Crystal; Space group; Case; Method; Computed band gap [eV]; experiment
NaLiNpF6; #163; -; HSE; 4.20; -
InB3N3P; #160; -; LAK; 0.77; -
ReNiSn; F-43m; on the lattice of MnNiSn; PBEsol+SOC; 0.00; -
titanium trisulphide; #11; -; PBE0; 1.73; band gap = 1.0 eV
ScTiIrO6; #163; -; HSE; 1.12; -
Ba3Fe2RuO9; #186; -; HSE; 0.00; -
BaCdSb; #12; -; HSE; 0.71; -
MgAl(HPO4)(PO4)·2H2O; P21; -; HSE; 7.20; -